DFT results

| crystal | symmetry | system | method | remark | theoretical VBM–CBM gap [eV] | experiment |
|---|---|---|---|---|---|---|
| ordered In0.5GaAl0.5O3 | P1 | - | HSE06 | - | 4.16 | - |
| C16H13ClN2O3 | Cc | - | HSE06 | - | 3.21 | - |
| Eu1 N4 P1 Zn2 | I-42m | - | HSE06 | - | 0.82 | - |
| ordered ScNbFeSi0.5Ge1.5 | Cm | -1.5% biaxial strain in the (100) plane | HSE06 | - | 0.00 | - |
| Bi2 O1 Se2 | Cmc21 | - | HSE06 | - | 1.59 | - |
| CsCu2I3 | Cmcm | - | HSEsol | - | 3.18 | - |
| orthorhombic barium silicide | - | at 4 GPa | HSE06 | - | 1.16 | BaSi2 (orthorhombic, BaSi2 type, Pnma) at ambient pressure: band gap 1.3 eV (300 K, indirect; one of two listed values) |
| Br8 Ge1 K6 | R-3 | - | HSE06 | - | 4.51 | - |
| C8H16Br2CuN8O2 | P21/c | - | HSE06 | - | 2.99 | - |
| Br2 Cl1 K3 | P-3m1 | at 1 GPa | DD-RSH-CAM | - | 8.07 | - |
| As2 In4 N1 P1 | P3m1 | - | LDA | - | 0.00 | - |
| ordered GaSe0.75S0.25 | P63mc | -1.2% uniaxial strain along [1-100] | r2SCAN | - | 1.52 | - |
| ordered In0.8Al0.2P0.4Sb0.6(010) surface | Cm | 8.7 Å film | HSE06 | - | 1.57 | - |
| C15H11NO2S6 | P-1 | - | HSE06 | - | 2.55 | - |
| lithium iron(III) diphosphate | C2 | - | r2SCAN+U | - | 2.91 | LiFeP2O7 (P21): optical gap 2.58 eV (single crystal, absorption edge in optical transmission) |
| palmierite-type tristrontium phosphate | - | - | HSE06 | - | 7.44 | - |
| C1 Fe6 Ga2 | P4/mmm | - | r2SCAN | - | 0.00 | - |
| Al2 Dy1 Si2 | P-3m1 | - | r2SCAN | 4f levels left out | 0.00 | - |
| Ir9 Nb2 Rh1 | P4/mmm | - | HSE06 | - | 0.00 | - |
| Ba1 Cu1 F1 Se1 | P4/nmm | - | PBE0 | - | 3.24 | band gap 3.0 eV (P4/nmm, 298 K, bulk, undoped) |
| I2 N3 Sc1 Zr2 | R3m | - | HSE06 | - | 1.55 | - |
| plumbous oxide | P4/nmm | - | r2SCAN0 | - | 3.25 | band gap 1.92 eV (α-PbO litharge, tetragonal) |
| Al3 Co4 Zn1 | P4/mmm | on the lattice of Co4ZnGa3 | r2SCAN | - | 0.00 | - |
| F9 K1 Zn3 | P6/mmm | - | HSE06 | - | 0.00 | - |